First-principles data

[r2SCAN with HSE06 band edges] anosovite-type N₅Ta₃, Cr-for-Ta substitution (Cr_{Ta}), 8f site at (0, 0.13, 0.56), in equilibrium with the host's decomposition products: defect formation enthalpy with the Fermi energy at midgap = 2.54 eV
[r2SCAN meta-GGA] Au₂BaSi (I4̄2d, No. 122): Ba-site V_zz = 7.98 ×10²¹ V/m², EFG asymmetry parameter η at the Ba site = 0.00, magnitude of the Ba quadrupole coupling constant = 45.5 MHz, highest NQR transition frequency for Ba = 22.8 MHz, Si-site V_zz = -1.51 ×10²¹ V/m², EFG asymmetry parameter η at the Si site = 0.00
[r2SCAN+rVV10] monoclinic Hf₂Te(100)/orthorhombic LaYO₃(110) (remark: this method failed a lab check: work of separation): ideal work of separation = 1.34 J/m2
[r2SCAN+rVV10] SrB2S4 (R-3): cell volume per atom = 22 Å³/atom [experiment: volume 21.93 Å³/atom (diffraction)]
[DFT-LDA] Al₂AsBP₂ (I4̄m2, No. 119), uniaxial strain ε = +1% along [100]: calculated direct gap E_g,dir = 0.708 eV
[r2SCAN meta-GGA] CrRh₂Te₄ (C2/m, No. 12): 5p-projected electron count per Te site in the occupied bands = 4.2, centroid of the occupied Te 5p PDOS (E_F = 0) = -3.87 eV
[r2SCAN meta-GGA] FePd4Ag (Pmmm): maximum ρλ over the transport axes = 16.3 ×10⁻¹⁶ Ω m², spin polarization of the current = 41 %
[r2SCAN meta-GGA] Pd4Al3Ga3 (P2/c), 2 + 2 superlattice: formation energy = -0.7 eV atom⁻¹
[r2SCAN meta-GGA] N₄PRb₂V (F4̄3m, No. 216): formation energy = -0.9 eV atom⁻¹
[r2SCAN+rVV10] Mg₂Te₃Zn (Cmc2₁, No. 36): bulk modulus B = 42 GPa
[r2SCAN meta-GGA] CdNTm₃ (Pm3̄m, No. 221), (211) surface: surface formation energy = 1.6 J/m2
[r2SCAN+rVV10] R-3m PtCoO2(01-12) on Pm-3m ScAl3(110): ideal work of separation = 2.83 J/m2, minimum atom–atom distance between film and substrate = 1.86 Å, ΔΦ (PtCoO₂ relative to ScAl₃) = 1.45 eV
[r2SCAN meta-GGA] CrHf₂Mn₃ (R3̄m, No. 166): net spin moment = 0.6 μB/atom
[SevenNet-0 (machine-learned potential)] Eu4SSe2Te (Cmmm): formation energy = -2.0 eV atom⁻¹
[r2SCAN+rVV10] C₁₅H₁₂N₄O (P1̄, No. 2): electron effective mass along [100] = 5.1 m₀, m_e* at 10° from b = 36 m₀
[r2SCAN meta-GGA] IrPtGe2Si2 (R-3m), -1.2% biaxial strain in the (0001) plane (remark: doubtful): elastic strain energy = 2.874 meV atom⁻¹